First-principles data

DFT (r2SCAN) predicts that Rh4SrB (space group P6/mmm) has a colour CIELAB (L*) of 83, a colour CIELAB (a*) of -1, a colour CIELAB (b*) of 2 and a colour CIELAB (C*) of 2.
r2SCAN + spin-orbit coupling predicts that Pd3Ca2Ge (space group R-3m) (remark: The undoped crystal's own electrons and holes change the coefficient by 10 μV/K or more up to 10²¹ per cm³ at 300 K, up to 10²¹ at 600 K and up to 10²¹ at 900 K, and the second set's often at heavier doping and lower temperature too. Those values, of which some even have their sign reversed, hang on the overlap, and on giving electrons and holes the same relaxation time) has a undoped Seebeck coefficient with scattering by density of states (300 K) of 0 μV/K, a undoped Seebeck coefficient with scattering by density of states (600 K) of 4 μV/K and a undoped Seebeck coefficient with scattering by density of states (900 K) of 6 μV/K.
LC-ωPBE predicts that RbK2ReO4 (space group I-4) (+0.8% biaxial strain in the (001) plane) has a lowest optical phonon at the zone centre (negative if imaginary) of 76.24 cm⁻¹.
DFT (LDA) predicts that TiS2 (space group P63/mmc) has a volume of 17.6 Å³ per atom. As measured, TiS2 (C2/m) has a volume of 39.12 Å³/atom (diffraction).
DFT (r2SCAN) predicts that SrLiP (space group P63/mmc) has a bulk modulus of 48 GPa.
r2SCAN+U and HSE06 gives WCrBa2O6 (space group I4/mmm) a strongest infrared line of 594 cm-1, a strongest infrared line's intensity of 3340 km/mol, a total infrared intensity of 11039 km/mol and a highest polar longitudinal frequency of 735 cm-1.
hybrid DFT (HSE06) predicts that a Zr3GeO(110) slab (space group Cmcm) (film thickness 10.1 Å) (remark: doubtful: it includes the strain energy of another functional's geometry) has a surface energy of 1.93 J/m².
DFT (r2SCAN) predicts that stannite-type ZnCu2GeS4 has a refractive indices for light polarised (across c) of 2.797 and a refractive indices for light polarised (along c) of 2.950. In the lab, ZnCu2GeS4 (I-4) shows a refractive index of 2.65 (at 886 nm, variable-angle spectroscopic ellipsometry).
DFT (r2SCAN) predicts that AsS5F (space group P1) has a powder d of 13.8 pm/V, a largest d with pump and harmonic polarised alike of 26.9 pm/V and a Miller ratio of 0.162 pm/V.
DFT (r2SCAN) gives ZnAu2IrBa8 (space group P2/m) an elastic constant (C11) of 23.7 GPa, an elastic constant (C12) of 12.0 GPa, an elastic constant (C13) of 16.3 GPa, an elastic constant (C22) of 29.3 GPa, an elastic constant (C23) of 14.7 GPa and an elastic constant (C33) of 23.1 GPa.
DFT (r2SCAN) gives Zn2Sr2SiN4 (space group Pnma) a density of 5.11 g/cm³, an energy above competing phases of 38 meV/atom and a cohesive energy of 4.19 eV/atom.
DFT (r2SCAN) predicts that UThRb2N4 (space group P2/m) has an energy above hull of 1 meV/atom, a cohesive energy of 5.18 eV/atom, a density of 7.56 g/cm³ and a formation energy with spin-orbit coupling of -1.199 eV/atom.
DFT (PBEsol) gives CuMo4Ti (space group F-43m) a bulk modulus of 196 GPa.
r2SCAN+rVV10 gives Pnma PtSi(011) on R-3m RbSmSe2(11-20) a shortest distance across of 2.29 Å and an interface dipole of 1.76 eV.
r2SCAN+U predicts that CrPb2F6 (space group P-1) has an electron mass (at 21° from the normal to the ac plane) of 1.1 m_e, an electron mass (at 15° from the normal to the bc plane) of 1.2 m_e and an electron mass (at 14° from c) of 2.2 m_e.
DFT (r2SCAN) gives double perovskite OsCaSr2O6 a largest spin moment within a sphere of 0.87 μB and a best other order less best altermagnet of -32 meV per magnetic atom.